Simulation summary

r2SCAN meta-GGA run on ErSi (Pnma) finished: formation energy = -0.90 eV per atom
r2SCAN meta-GGA run on orthorhombic Ag2SiS3 (Cmc2_1) (remark: signs depend on the cell's orientation) finished: Pockels coefficient (r51) = 3.46 pm/V, Pockels coefficient (r13) = 2.31 pm/V, Pockels coefficient (r42) = 1.86 pm/V, Pockels coefficient (r23) = 1.67 pm/V, Pockels coefficient (r33) = -1.53 pm/V
r2SCAN+rVV10 run on ScZr5ZnSb (Pmm2) finished: shear modulus = 51 GPa, Young's modulus = 130 GPa
r2SCAN meta-GGA run on orthorhombic Au3Sr2Si (Pmm2), (001) surface, Au-terminated, with Sr beneath finished: work function = 3.95 eV
r2SCAN meta-GGA run on Ca2LaTaN4 (Pmn21), neutral La vacancy, 32-atom cell finished: net spin moment of the cell = 3 μB, largest spin moment on one atom = 0.528 μB
r2SCAN meta-GGA run on rhombohedral Zn6IrNiSr2 (R-3m) finished: reflectance (450 nm) = 42 %, reflectance (550 nm) = 43 %, reflectance (633 nm) = 42 %, reflectance (650 nm) = 43 %
r2SCAN meta-GGA run on monoclinic Sn4In2Sr3 (C2/m) finished: states at Fermi level with spin-orbit coupling = 0.39 per eV per atom
r2SCAN meta-GGA run on orthorhombic Zn2CaBa (Amm2) finished: width of hyperbolic range = 0.00 eV, mean interband ε2 from 800 to 2500 nm = 33
r2SCAN meta-GGA run on eta2-AlCu finished: shear modulus = 78.8 GPa, Young's modulus = 196 GPa, Poisson ratio = 0.24, density = 5.49 g/cm³, hydrostatic bulk modulus = 126 GPa, universal anisotropy index = 0.13 [experiment: Young's modulus 155 GPa, density 5.31 g/cm³ (η)]
r2SCAN meta-GGA run on monoclinic Sr2Cl2Se2O8 (C2/m) finished: field gradient Vzz (Sr) = -3.52 ×10²¹ V/m², field gradient's asymmetry (Sr) = 0.12, quadrupole coupling size (Sr) = 25.9 MHz, highest NQR line (Sr) = 4.32 MHz, field gradient Vzz (Se) = 2.35 ×10²¹ V/m², field gradient's asymmetry (Se) = 0.71
r2SCAN meta-GGA run on Y5BiS4 (C2/m) finished: interband ε2 (0.5 eV) = 54, interband ε2 (0.75 eV) = 41, interband ε2 (1 eV) = 17, interband ε2 (1.25 eV) = 9.2, interband ε2 (1.5 eV) = 5.7, interband ε2 (2 eV) = 3.9
HSE06 hybrid DFT run on K2Zr(OH)6 (R-3) finished: calculated band gap = 7.09 eV
r2SCAN meta-GGA run on BaSn2F10 (C2/c) finished: energy above hull = 2 meV/atom, cohesive energy = 4.42 eV/atom, density = 5.05 g/cm³, formation energy with spin-orbit coupling = -3.077 eV/atom
r2SCAN meta-GGA run on Rb2Ga2Si3O10 (C2) finished: electrons per atom (filled shells, Rb 4p) = 6.0, band centre from the valence band top (filled shells, Rb 4p) = -8.27 eV, electrons per atom (filled shells, Ga 4s) = 0.5, band centre from the valence band top (filled shells, Ga 4s) = -5.72 eV, electrons per atom (filled shells, Ga 4p) = 0.8, band centre from the valence band top (filled shells, Ga 4p) = -3.34 eV
r2SCAN meta-GGA run on tetragonal AlAs (aluminium arsenide) (I4/mmm) finished: density of states within about 0.4 eV of the Fermi level = 0.308 states/eV per atom
r2SCAN meta-GGA run on orthorhombic PdPt6Fe5 (Cmmm) finished: volume = 14.2 Å³ per atom
r2SCAN meta-GGA run on orthorhombic GaBa2Ge (Amm2) finished: bulk modulus = 28 GPa
r2SCAN with spin–orbit coupling run on monoclinic WMg3O6 (P2_1/c), conduction electrons finished: Seebeck coefficient at 600 K (doping 1e+18 per cm³) = -740 μV/K, Seebeck coefficient at 600 K (doping 1e+19 per cm³) = -541 μV/K, Seebeck coefficient at 600 K (doping 1e+20 per cm³) = -345 μV/K, Seebeck coefficient at 600 K (doping 1e+21 per cm³) = -159 μV/K
r2SCAN meta-GGA run on tetragonal Cr3Sc2Si4 (P4_12_12) finished: mean Bader charge (Sc) = 1.49 e, mean Bader charge (Cr) = 0.46 e, mean Bader charge (Si) = -1.09 e
r2SCAN+rVV10 run on tetragonal NiKPS4 (P4_2/mnm), at a temperature of 300 K finished: lattice thermal conductivity (a) = 1.7 W/(m K), lattice thermal conductivity (b) = 1.7 W/(m K), lattice thermal conductivity (c) = 0.46 W/(m K)
r2SCAN meta-GGA run on a-Ca-Al-Ga (20 at.% Al and 20 at.% Ga, balance Ca) (remark: a learned potential made the glass) finished: density = 2.40 g/cm³
r2SCAN+rVV10 run on monoclinic HoLiK2Cl6 (P2_1/c) (remark: 4f levels left out) finished: energy above hull = 15 meV/atom, density = 3.01 g/cm³
r2SCAN meta-GGA run on hexagonal Sc4ZnC2Bi (P-6m2) finished: electrons per atom (filled shells, Sc 3d) = 1.8, electrons per atom (filled shells, Zn 3d) = 10, band centre from the Fermi level (filled shells, Zn 3d) = -7.25 eV, electrons per atom (filled shells, C 2p) = 3.5, band centre from the Fermi level (filled shells, C 2p) = -2.36 eV, electrons per atom (filled shells, Bi 6s) = 1.8
r2SCAN meta-GGA run on novgorodovaite (Ca2(C2O4)Cl2·2H2O), at a temperature of 300 K finished: frequency below which heat is carried in 100 nm grains (50%) = 78 cm-1, frequency below which heat is carried in 100 nm grains (90%) = 170 cm-1
PET-OMAD-S (machine-learned potential) run on HfTiZn (P4/nmm) finished: volume = 17.5 Å³ per atom
r2SCAN meta-GGA run on monoclinic Pd4VNb (C2/m) finished: largest spin moment within a sphere = 1.59 μB
r2SCAN+rVV10 run on orthorhombic AgNTe2 (Cmmm), (110) surface, terminated by half a plane of Te, with Ag, pattern: 1 of 2 that end so beneath finished: tensile surface stress averaged over directions = -0.4 N/m
r2SCAN with spin–orbit coupling run on tetragonal Ni9Mn2Ta (P4/mmm) finished: spin magnetisation = 0.95 T
r2SCAN+rVV10 run on 1L GeS contacted by TiN (110) (remark: the sheet didn't stay whole) finished: unrelaxed work of separation = 3.04 J/m², spacing = 2.06 Å, work function of the contact = 3.06 eV, change of vacuum level on adding the sheet = 1.50 eV
r2SCAN meta-GGA run on orthorhombic AlAg5 (Cmmm), (010) surface, film thickness 12.1 Å finished: mean distance to the nearest neighbour = 2.803 Å, distance between the film's outermost nuclei = 9.927 Å, shortest distance between two atoms = 2.771 Å
DFT (PBEsol) run on zinc-blende CdTe (F-43m), +3.38% shear strain between [001] and [110] finished: lowest optical phonon at the zone centre (negative if imaginary) = 140.1 cm⁻¹
PET-OMat-S (machine-learned potential) run on cubic AuLi2Cl (Fm-3m) finished: lowest optical phonon at the zone centre (negative if imaginary) = -47.70 cm⁻¹